HSE06 hybrid DFT gives MgIBr (P3m1) a computed direct gap E_g^dir of 4.27 eV. r2SCAN meta-GGA gives the Ta5Si3/Si(001) metal-semiconductor junction, with Hf segregation a γ_int of 1.22 J/m². r2SCAN meta-GGA gives TbNi4Au (F-43m) a modulus of rigidity of 70.6 GPa, an E of 185 GPa, a Poisson's coefficient ν of 0.31, a calculated density of 11.8 g/cm^3, a bulk modulus B of 161 GPa and a universal elastic anisotropy index of 0.04. r2SCAN meta-GGA gives a neutral vacancy on the gallium sublattice (site 4 of 4) in Sc2ZrGa9 (P4/mmm) (pure-element reservoirs, 24-atom supercell) (remark: doubtful) a ΔE_f of 0.36 eV. r2SCAN meta-GGA predicts that Ru2ZrPb (Fm-3m) has a cell volume per atom of 17.3 Å³/atom. r2SCAN+rVV10 gives GeSiTe3 (P-31m) a Ge-site V_zz of 1.55 ×10²¹ V/m², a quadrupole asymmetry parameter for germanium of 0.00, a modulus of the germanium nuclear quadrupole coupling e²Qq/h of 7.33 MHz, a highest ν_NQR(Ge) of 1.22 MHz, a Si-site V_zz of -2.24 ×10²¹ V/m² and a quadrupole asymmetry parameter for silicon of 0.00. GW (G0W0@r2SCAN) gives PbGaBO4 (Pnma) a computed largest eigenvalue gap in the neighborhood of the Fermi level of 4.539 eV and a computed energy gap between occupied and unoccupied states of 4.539 eV. r2SCAN meta-GGA predicts that ThAs (Pm-3m) has a wavelength at the reflectance minimum of 660 nm and a reflectivity at the bottom of the spectral dip of 35 %. HSE06 hybrid DFT gives the B2AsP (101) surface (I-42d) (top layer half a plane of B, then As, from the bulk band edges) a surface electron affinity of 3.56 eV. r2SCAN meta-GGA gives the spinel Dy2CdS4 (100) surface a surface energy γ of 0.68 J/m². r2SCAN meta-GGA gives PtBi2S (R-3m) a ΔE_f of -0.22 eV/atom. DFT (PBEsol) gives Mn2Au3 (I4/mmm) a N(E) within ~0.2 eV of E_F of 0.441 states/eV per atom, a spin polarisation near the Fermi level of -27.69 % and a maximum atom-resolved spin moment of 3.792 Bohr magnetons. HSE06 with spin–orbit coupling predicts that In0.125Ga0.875As/Al0.6875Ga0.3125As on GaAs(001) has a conduction band step from the first layer to the second layer of 0.417 eV, a valence band step from the second layer to the first layer of 0.448 eV, a computed E_g(first layer) of 1.089 eV and a computed E_g(second layer) of 1.954 eV. HSE06 hybrid DFT predicts that BaSr2Ti2O7 (I4/mmm) has a computed direct gap E_g^dir of 3.54 eV and a computed fundamental gap including spin–orbit effects of 3.35 eV. r2SCAN with spin–orbit coupling predicts that electrons in ZrP2O7 (Pa-3) has a 600 K Seebeck coefficient when doped to 1e+18 carriers per cubic centimeter of -696 uV/K, a 600 K Seebeck coefficient when doped to 1e+19 carriers per cubic centimeter of -498 uV/K, a 600 K Seebeck coefficient when doped to 1e+20 carriers per cubic centimeter of -301 uV/K and a 600 K Seebeck coefficient when doped to 1e+21 carriers per cubic centimeter of -118 uV/K. r2SCAN meta-GGA gives HfPt9In2 (P4/mmm) a NN Hf–Pt separation of 2.80 angstrom, a shortest Pt–Pt distance of 2.80 angstrom and a NN Pt–In separation of 2.82 angstrom. HSE06 hybrid DFT gives Ta2WAl (Fm-3m) a lowest q = 0 optical phonon frequency ν_opt (minus sign if imaginary) of 98.04 cm^-1. DFT (PBEsol) predicts that the Cu5In (100) surface (Cmmm) (5.7-Å-thick slab) has an E_vac − E_F of 4.47 eV. r2SCAN+U gives TlCoF3 (Pm-3m) a Pugh's ratio B/G of 2.42, a longitudinal sound velocity of 4.19 km/s, a transverse sound velocity of 2.16 km/s, an average sound speed v_avg of 2.42 km/s, a Debye temperature θ_D of 298 K and a minimum phonon thermal conductivity of 0.81 W/(m K). r2SCAN meta-GGA predicts that Rb2KHoF6 (Fm-3m) (remark: has imaginary modes; without LO-TO splitting) has an ω_max(Γ) of 518 cm^-1. r2SCAN+U gives CoPdTeO6 (P-31c) a 3d orbital population per Co atom (occupied states) of 7.1, a barycentre of the filled part of the Co 3d band referenced to the valence band edge E_v of -2.65 eV, a 4d orbital population per Pd atom (occupied states) of 7.9, a barycentre of the filled part of the Pd 4d band referenced to the valence band edge E_v of -3.94 eV, a 5s orbital population per Te atom (occupied states) of 0.7 and a barycentre of the filled part of the Te 5s band referenced to the valence band edge E_v of -9.89 eV. r2SCAN meta-GGA predicts that ThCd2Sn (P4/mmm) has a Fermi-level DOS projected onto Th 6d orbitals (per eV per Th atom) of 0.78, a Fermi-level DOS projected onto Th 5f orbitals (per eV per Th atom) of 0.39, a Fermi-level DOS projected onto Cd 4d orbitals (per eV per Cd atom) of 0.010, a Fermi-level DOS projected onto Sn 5s orbitals (per eV per Sn atom) of 0.028 and a Fermi-level DOS projected onto Sn 5p orbitals (per eV per Sn atom) of 0.34. r2SCAN meta-GGA predicts that Rb4SnO4 (P-1) has a mean Rb on-site force constant of 42 N/m, a mean Sn on-site force constant of 457 N/m and a mean O on-site force constant of 137 N/m. r2SCAN meta-GGA gives BaAu2P4 (Fddd) a shortest P–P distance of 2.20 angstrom, a NN Au–P separation of 2.36 angstrom and a NN Ba–Au separation of 3.38 angstrom. r2SCAN meta-GGA gives Co3Ga2Ge (Cmmm) (applied [100]–[001] shear of +2.4%) a lowest q = 0 optical phonon frequency ν_opt (minus sign if imaginary) of 107.7 cm^-1. HSE06 hybrid DFT predicts that interstitial Cu in rutile SnO2 (P42/mnm) has a ZPL position for hole capture by a center of charge +1 of 2.26 eV, a d_FC (hole capture, initial charge state +1) of 1.10 eV, a mean energy of the phonons coupled to hole capture by a centre of charge +1 of 58 meV, a Huang–Rhys factor S (lower bound, hole capture, q = +1) of 18.9, a classical energy barrier for hole capture by multiphonon emission at charge +1 of 0.30 eV and a PL peak position for radiative hole capture by the +1 charge state of 1.16 eV. r2SCAN+D4 gives Nd3GaC3 (Pmma) a cell volume per atom of 19.9 Å³/atom. AM05 predicts that Rh2MnGa (Fm-3m) has a total magnetic moment per atom of 1.02 μ_B/atom. r2SCAN+rVV10 gives the (10-1) surface of GeAsTe3 (P21/m) (ending in Te over Te and Ge) a surface energy γ of 0.22 J/m². r2SCAN meta-GGA gives Sc2GaAs (Cmcm) a cell volume per atom of 20.4 Å³/atom. r2SCAN+U predicts that chromia (Cr2O3) (R-3c) has a second-order elastic constant C33 of 355 GPa, a second-order elastic constant C44 of 156 GPa and a second-order elastic constant C66 of 109 GPa. Experiment gives it a C33 of 362 GPa (single crystal) and a C44 of 159 GPa (single crystal). Meep, on r2SCAN predicts that Ni2Se3 (P-31c) has a wire-grid polarizer extinction ratio at 365 nm of 18.5 dB and a wire-grid polarizer transmittance at 365 nm of 63 %.